Calculated properties

Q: What does r2SCAN give for Hf$_4$PN$_3$ [P6$_3$/mmc]?
A: The formation energy is -1.70 eV per atom.

Q: What does r²SCAN+rVV10 give for monoclinic Tl₃Sr₂US₆ [C2/m, monoclinic]?
A: The bulk modulus is 41 GPa.

Task: estimate the r2SCAN result for the (112) surface of Li4AgAuSb2 [P-4m2].
Answer: work function 3.45 eV

Task: estimate the r²SCAN+U result for SrCo2(AsO4)2 [R-3] (at 300 K).
Answer: frequency below which heat is carried (50%) 135 cm-1 and frequency below which heat is carried (90%) 377 cm-1

Task: estimate the PET-OMAD-S (machine-learned potential) result for HgZnSe$_2$ [Pmn2$_1$].
Answer: bulk modulus 55 GPa

Q: What does HSE06 give for beta-lutetium pyrosilicate?
A: The computed least direct gap is 6.54 eV and the computed band gap with spin-orbit coupling is 6.53 eV.
Experiment gives Lu2Si2O7 (C2/m) an optical gap of 7.15 eV (10 K, exciton peak in synchrotron VUV luminescence excitation).

Q: What does HSE06 + spin-orbit coupling give for electrons in Ba3In2P4 [C2/c]?
A: The highest power factor over relaxation time (300 K) is 17 ×10¹⁰ W/(m K² s), the highest power factor over relaxation time (600 K) is 33 ×10¹⁰ W/(m K² s) and the highest power factor over relaxation time (900 K) is 41 ×10¹⁰ W/(m K² s).

Task: estimate the r²SCAN + spin-orbit coupling result for BaScCo4P4 [P4/mmm].
Answer: magnetic anisotropy constant -0.38 MJ/m³, magnetic anisotropy energy -0.091 meV per magnetic atom and spin magnetisation 0.19 T

Q: What does r2SCAN give for Ta3N2 [P63/mmc]?
A: The net magnetic moment is 0.00 μB per atom.

Q: What does HSE06 give for Sc2VO5 [P1]?
A: The computed band gap is 2.27 eV.

Task: estimate the r²SCAN+rVV10 result for hexagonal YB$_2$(11-20)/monoclinic Al$_2$O$_3$(100) (remark: this method failed a lab check: work of separation).
Answer: work of separation 1.03 J/m²

Q: What does r2SCAN give for zinc thioaluminate (ZnAl$_2$S$_4$) [I-42m]?
A: The field gradient Vzz (Zn) is -1.77 ×10²¹ V/m², the field gradient's asymmetry (Zn) is 0.00, the quadrupole coupling size (Zn) is 5.23 MHz, the highest NQR line (Zn) is 1.57 MHz, the field gradient Vzz (Al) is 0.35 ×10²¹ V/m² and the field gradient's asymmetry (Al) is 0.00.

Task: estimate the r²SCAN+rVV10 result for Ca$_2$AsP [P3m1].
Answer: electron density of states mass 0.57 m_e, effective density of conduction states at 300 K 1.1e+19 per cm³, distance to the next conduction band 2.48 eV, hole mass 0.54 m_e, hole density of states mass 0.85 m_e and effective density of valence states at 300 K 2e+19 per cm³

Q: What does SevenNet-0+D3(BJ) (machine-learned potential) give for an arsenic-on-bismuth substitution (site 1 of 3) in Bi$_3$SbSe$_3$Te$_3$ [Cm] (sublattice concentration 1/12)?
A: The substitution energy is 0.69 eV.

Q: What does r2SCAN give for Yb-123 (Ba$_2$YbCu$_3$O$_7$)?
A: The field gradient Vzz (Ba) is 10.9 ×10²¹ V/m², the field gradient's asymmetry (Ba) is 0.89, the quadrupole coupling size (Ba) is 62.4 MHz and the highest NQR line (Ba) is 35.1 MHz.

Task: estimate the rev-vdW-DF2 result for Se$_2$I [C2/m] (remark: doubtful: the cell is unstable against strain in DFT).
Answer: bulk modulus 20 GPa

Q: What does r2SCAN give for YHf$_2$B$_6$ [P6/mmm]?
A: The elastic constant (C11) is 537 GPa, the elastic constant (C12) is 49.2 GPa, the elastic constant (C13) is 106 GPa, the elastic constant (C33) is 418 GPa and the elastic constant (C44) is 232 GPa.

Task: estimate the r2SCAN result for Ba$_2$Mg$_4$Ge$_3$Bi [P-4m2].
Answer: volume 26.4 Å³ per atom

Task: estimate the PBEsol result for NaAuSnSe$_2$ [P2/c] (remark: without LO-TO splitting).
Answer: highest zone-center phonon frequency 241 cm⁻¹

Task: estimate the r²SCAN+rVV10 result for C$_{30}$H$_{30}$Gd$_2$N$_2$O$_{16}$ [P-1].
Answer: field gradient Vzz (N) -7.26 ×10²¹ V/m², field gradient's asymmetry (N) 0.13, quadrupole coupling size (N) 3.59 MHz, highest NQR line (N) 2.81 MHz, field gradient Vzz (Gd) -5.18 ×10²¹ V/m² and field gradient's asymmetry (Gd) 0.95

Task: estimate the r²SCAN + spin-orbit coupling result for BiZnO$_3$ [R3].
Answer: r2SCAN gap with the coupling 0.81 eV

Task: estimate the r2SCAN result for AgWSbO$_6$ [P-31c].
Answer: bulk over shear modulus 3.20, longitudinal sound speed 4.03 km/s, transverse sound speed 1.89 km/s, mean sound speed 2.13 km/s, Debye temperature 266 K and minimum lattice thermal conductivity 0.77 W/(m K)

Task: estimate the r2SCAN result for Y$_2$NiSi [P2$_1$/m].
Answer: elastic constant (C46) 1.7 GPa

Q: What does r2SCAN give for ZnGeAsP [I2$_1$2$_1$2$_1$] (remark: signs depend on the cell's orientation)?
A: The ions' part of the Pockels coefficient (r63) is 0.63 pm/V, the ions' part of the Pockels coefficient (r41) is 0.54 pm/V and the ions' part of the Pockels coefficient (r52) is 0.62 pm/V.